According to DFT-PBEsol, CuPd3 in Pm-3m has an atomic volume of 13.8 Å³/atom.
In experiments on unstrained Li3P (P63/mmc), the volume is 14.63 Å³/atom (167 K, diffraction). At the PET-OMat-S (machine-learned potential) level, Na3As-type Li3P (+2% (0001) biaxial strain) shows an atomic volume of 15.2 Å³/atom.
At the r2SCAN+rVV10 level, YBiO2Cl2 in P4mm shows an atomic volume of 17.5 Å³/atom.
According to DFT (r2SCAN), Mo3Re2Os2C4 in R3m has an atomic volume of 11.3 Å³/atom.
At the DFT-PBE level, Zr3Ta3Si2B2 in Pm shows an atomic volume of 15.5 Å³/atom.
According to DFT (r2SCAN), NiCoS4 in P2/m has an atomic volume of 15.0 Å³/atom.
At the r2SCAN+rVV10 level, Li2MnZnP2 in P4/nmm shows an atomic volume of 16.1 Å³/atom.
When LiPN2 (I-42d) is measured, the volume is 9.31 Å³/atom (diffraction). At the DFT (r2SCAN) level, chalcopyrite-type LiPN2 shows an atomic volume of 9.3 Å³/atom.
At the DFT-PBEsol level, Hf2TiNbN4 in I-4m2 shows an atomic volume of 10.7 Å³/atom.
According to r2SCAN+rVV10, Na2VO2N in Cmc21 has an atomic volume of 13.9 Å³/atom.
According to r2SCAN+rVV10, RbSb2 in C2/m has an atomic volume of 37.3 Å³/atom.
At the DFT (r2SCAN) level, Ni12H in P-3m1 shows an atomic volume of 9.9 Å³/atom.